Simulation summary

[SCAN+rVV10] Lu2TiO5 (space group Cmcm), (001) surface, 15.4 Å film: calculated band-gap energy = 3.4 eV
[r²SCAN] CaAu2F8 (space group P4/mcc): bulk/shear modulus ratio = 1.21, longitudinal sound velocity = 2.87 km/s, transverse wave speed c_T = 1.80 km/s, mean sound velocity v_m = 1.98 km/s, Debye temperature θ_D = 234 K, amorphous limit of the lattice thermal conductivity = 0.56 W/m·K
[r²SCAN+rVV10 with HSE06 band edges] film of face-centered cubic Pt(111) on cubic PbTe(100) (remark: this method failed a lab check: a barrier's change between two metals on one substrate): Schottky barrier to the valence band = 0.661 eV
[GGA-PBEsol] MgZn4Se4Te (space group Cm), neutral Li interstitial, 30-atom cell, from the pure elements: energy of formation = 0.5 eV
[r²SCAN] LuY7O12 (space group I2_12_12_1): rms vibrational amplitude of Lu in the a direction at 298 K = 0.061 Å, √⟨u_b²⟩ of Lu at 298 K = 0.061 Å, root mean square atomic displacement (Lu, ∥ c, 298 K) = 0.061 Å, rms vibrational amplitude of Y in the a direction at 298 K = 0.063 Å, √⟨u_b²⟩ of Y at 298 K = 0.063 Å, root mean square atomic displacement (Y, ∥ c, 298 K) = 0.063 Å
[SOGGA] Sc5C3N (space group P6_3mc) (remark: doubtful: differences from other cells or methods may come from unequal k-meshes, smearings or other settings): lowest zone-centre optic mode frequency (negative when imaginary) = 34.23 cm^-1
[r²SCAN] CaBeF4 (space group I4_1/a): minimum Be–F interatomic distance = 1.56 Å, minimum Ca–F interatomic distance = 2.34 Å
[HSE] SrGa4 (space group Fmmm): mean atomic volume = 21 Å3/atom; vs observed: SrGa4 (I4/mmm): volume = 21.22 Å³/atom (120 K, diffraction)
[r²SCAN+rVV10] Cs3GaTe4 (space group Imm2): minimum Ga–Te interatomic distance = 2.56 Å, minimum Cs–Ga interatomic distance = 3.68 Å, minimum Cs–Te interatomic distance = 3.81 Å
[r²SCAN+rVV10] Ba12GaSi3S20 (space group Pm): hole effective mass m_h* at 17° from the (001) normal = 3.8 m₀, hole eff. mass (17° from a) = 8.9 m₀, effective mass of holes in the b direction = 11 m₀
[r²SCAN + spin-orbit coupling] BaCaSi (space group P4/nmm) (remark: The undoped crystal's own electrons and holes change the coefficient by 10 μV/K or more up to 10¹⁸ per cm³ at 300 K, up to 10²⁰ at 600 K and up to 10²⁰ at 900 K, and the second set's often at heavier doping and lower temperature too. Those values, of which some even have their sign reversed, hang on the gap, and on giving electrons and holes the same relaxation time. r2SCAN usually makes a gap too narrow. HSE06 gives these bands a gap of 0.44 eV): undoped electrical conductivity over relaxation time along the a axis at 300 K = 0.056 ×10¹⁸ per Ω m s, undoped electrical conductivity over relaxation time along the a axis at 600 K = 0.97 ×10¹⁸ per Ω m s, undoped electrical conductivity over relaxation time along the a axis at 900 K = 3.1 ×10¹⁸ per Ω m s, intrinsic c-axis conductivity normalised by the relaxation time τ at 300 K = 0.0071 ×10¹⁸ per Ω m s, intrinsic c-axis conductivity normalised by the relaxation time τ at 600 K = 0.14 ×10¹⁸ per Ω m s, intrinsic c-axis conductivity normalised by the relaxation time τ at 900 K = 0.46 ×10¹⁸ per Ω m s
[LDA] RbYSeTe (space group R3m): mean atomic volume = 32 Å3/atom
[r²SCAN+rVV10] Cs2NbSe2S (space group C2/m): enthalpy of formation = -1.4 eV per atom
[r²SCAN+rVV10] C12H12Br2N4O3 (space group P2_1): E(VB) − E(VB−1) = 0.00 eV
[r²SCAN] Ba3SrAg4 (space group Pmm2): average Bader volume per Ba atom = 33.6 Å³, average Bader volume per Sr atom = 25.0 Å³, average Bader volume per Ag atom = 39.1 Å³
[r²SCAN] TaFeSi2 (space group Immm): enthalpy of formation = -0.4 eV per atom
[r²SCAN] YMgPt4Al2 (space group R-3m): hyperbolic bandwidth = 0.00 eV, average imaginary part of the interband relative permittivity (800–2500 nm) = 48
[r²SCAN+rVV10] Ag2Ga2Te3Se (space group C2): E_hull = 9 meV atom⁻¹, cohesion energy = 3.17 eV per atom, ρ_calc = 5.92 g cm⁻³, formation energy E_f calculated with spin–orbit coupling (SOC) = -0.340 eV per atom
[r²SCAN] CaPd2Zn2 (space group I4/mmm): unscreened Drude plasma energy = 5.32 eV, minimum principal-axis bare plasma energy ħω_p,min = 4.36 eV, lowest bulk plasmon energy = 6.91 eV, −ε′/ε″ (633 nm) = 1.3, total solar absorptance of an opaque surface = 30 %, visible light transmittance of a 10 nm film = 39 %
[HSE06 with spin-orbit coupling] Tl4CdI6 (space group P4/mnc), on the r2SCAN+rVV10 structure: calculated E_g (direct) = 2.23 eV; vs observed: band gap = 2.8 eV
[r²SCAN+rVV10] C7H4Cu2N6 (space group P2_12_12_1): mean atomic volume = 11 Å3/atom
[r²SCAN] Pb3Zn3(TeO6)(PO4)2 (space group P321): largest component of the Pockels tensor = 8.66 pm/V, largest EO figure of merit n³r = 62.5 pm/V, max. EO figure of merit n³r/ε_r (ε_r parallel to the field) = 2.84 pm/V
[r²SCAN + spin-orbit coupling] Cu2BeSiTe4 (space group I-42m) (remark: The undoped crystal's own electrons and holes change the coefficient by 10 μV/K or more up to 10¹⁸ per cm³ at 300 K, up to 10¹⁹ at 600 K and up to 10²⁰ at 900 K, and the second set's often at heavier doping and lower temperature too. Those values, of which some even have their sign reversed, hang on the gap, and on giving electrons and holes the same relaxation time. r2SCAN usually makes a gap too narrow. HSE06 gives these bands a gap of 0.64 eV): Seebeck coefficient α at 300 K without doping = -49 μV K⁻¹, Seebeck coefficient α at 600 K without doping = -43 μV K⁻¹, Seebeck coefficient α at 900 K without doping = -22 μV K⁻¹
[r²SCAN+D3(BJ)] SbSe2 (space group C2/m), -2% biaxial strain in the (001) plane: orientationally averaged effective hole mass (harmonic average) = 0.298 m₀, strain energy = 6.059 meV atom⁻¹, average in-plane stress (tensile positive) = -1.765 GPa